Computed values

r²SCAN predicts that Ag2Au3Zn3 [#71] has a states at the Fermi level of 0.27 per eV per atom.
HSE predicts that spinel Al2CdS4 [#227] has a calculated least direct gap of 3.54 eV. When Al2CdS4 (tetragonal, I-4) is measured, the band gap is 4.2 eV (approximate).
r²SCAN with HSE06 band edges gives a Br dopant on a S site (Br_S) in IrSSb [#61] (remark: further charges may be stable) a unpaired electrons (charge +1) of 0.00 and a unpaired electrons (charge 0) of 1.
HSE gives CrO4Sb [#65] an electronic permittivity of 4.40, a refractive index of 2.10, a birefringence of 0.170, a reflectance below the gap of 0.126 and an electronic polarisability of 8.22 Å³ per formula unit.
r²SCAN gives Sc2MgCo2 [P4/m] a states at the Fermi level of 0.37 per eV per atom.
WC gives Br6GeNa2Sn [#146] (remark: doubtful: it includes the strain energy of another functional's geometry) a formation energy of -1.12 eV per atom.
r²SCAN gives LaNiP [P63/mmc] a rms displacement along one axis at 298 K (La) of 0.080 Å, a rms displacement along one axis at 298 K (Ni) of 0.086 Å and a rms displacement along one axis at 298 K (P) of 0.080 Å.
r²SCAN gives Ca3MgAg3 [C2/m] a plasma frequency of 3.94 eV, a rms Fermi velocity of 5.48 ×10⁵ m/s, a resistivity times mean free path of 19.0 ×10⁻¹⁶ Ω m², a lowest plasma frequency of 3.55 eV, a highest plasma frequency of 4.20 eV and a resistivity times mean free path along best axis of 17.8 ×10⁻¹⁶ Ω m².
r²SCAN gives a (1 1 1) slab of Ca6IrSr2 [#225] (13.0 Å thick layer) (remark: doubtful) a density of states within about 0.2 eV of the Fermi level of 0.835 states/eV per atom.
r²SCAN gives B12H12Li2 [#14] a nearest neighbours (B–H) of 1.19 Å and a nearest neighbours (Li–H) of 2.01 Å.
r²SCAN+rVV10 gives Se3Sr2Zn [#62] a distance to the next valence band of 0.00 eV.
r²SCAN gives AsSc2Te [#194] a rms displacement at 298 K (Sc, c) of 0.078 Å, a rms displacement at 298 K (Sc, perpendicular to c) of 0.084 Å, a rms displacement at 298 K (As, c) of 0.080 Å, a rms displacement at 298 K (As, perpendicular to c) of 0.072 Å, a rms displacement at 298 K (Te, c) of 0.074 Å and a rms displacement at 298 K (Te, perpendicular to c) of 0.077 Å.
r²SCAN shifted to the HSE06 gap gives Ba2F2Fe2OSe2 [#139] a refractive index at long wavelengths of 2.12, an electronic permittivity of 4.49, a refractive index at 589 nm of 2.19, a birefringence at long wavelengths of 0.132, a birefringence at 589 nm of 0.169 and a Abbe number of 20.
r²SCAN+rVV10 gives suredaite (PbS3Sn) a bulk over shear modulus of 1.59, a longitudinal sound speed of 3.36 km/s, a transverse sound speed of 1.97 km/s, a mean sound speed of 2.18 km/s, a Debye temperature of 227 K and a minimum lattice thermal conductivity of 0.49 W/(m K).
DFT-LDA predicts that CrRhAs [P-62m] (spins up-up-down) has a calculated band gap of 0.00 eV. When CrRhAs (P-62m) is measured, the band gap is 0 eV (a metal, no gap).
r²SCAN with HSE06 band edges gives H in an interstitial position (H_i) in O4ScTa [#30] (at the allowed chemical potentials that minimize its formation energy) (remark: further charges may be stable) a formation energy with Fermi level in mid gap of 0.28 eV.
r²SCAN gives Heusler Co2SnTi [#225] a vibrational free energy (50 K) of 36 meV/atom, a vibrational free energy (100 K) of 34 meV/atom, a vibrational free energy (200 K) of 19 meV/atom, a vibrational free energy (298 K) of -6 meV/atom, a vibrational free energy (600 K) of -124 meV/atom and a vibrational free energy (1000 K) of -341 meV/atom.
r²SCAN+U predicts that CoGaInO4 [#74] (T = 300 K) has a lattice thermal conductivity (a) of 22 W/(m K), a lattice thermal conductivity (b) of 22 W/(m K) and a lattice thermal conductivity (c) of 22 W/(m K).
HSE gives a (10-17) slab of LiSe2Tb [#166] (outermost layer a half layer of Li, subsurface Se, from the bulk band edges) (remark: 4f levels left out) a surface electron affinity of 3.17 eV.
r²SCAN+rVV10 gives C5H5CoN2S2 [#14] a field gradient Vzz (Co) of 11.7 ×10²¹ V/m², a field gradient's asymmetry (Co) of 0.94, a quadrupole coupling size (Co) of 119 MHz and a highest NQR line (Co) of 23.1 MHz.
r²SCAN+rVV10 gives Br2Cl4NaSb [#84] an energy above hull of 0.0 meV/atom, a cohesive energy of 2.63 eV/atom, a density of 3.37 g/cm³ and a formation energy with spin-orbit coupling of -1.105 eV/atom.
r²SCAN gives Ag2CoZn5 [#139] a field gradient Vzz (Co) of 2.16 ×10²¹ V/m², a field gradient's asymmetry (Co) of 0.05, a quadrupole coupling size (Co) of 22.0 MHz, a highest NQR line (Co) of 4.71 MHz, a field gradient Vzz (Ag) of 1.82 ×10²¹ V/m² and a field gradient's asymmetry (Ag) of 0.07.
r²SCAN+U predicts that HfMnO6V2 [#1] has a quadrupole coupling size (Hf) of 1557 MHz and a highest NQR line (Hf) of 333 MHz.
r²SCAN+U+rVV10 gives Cl5CoCuTl [#1] an electron effective mass of 43.00 electron masses.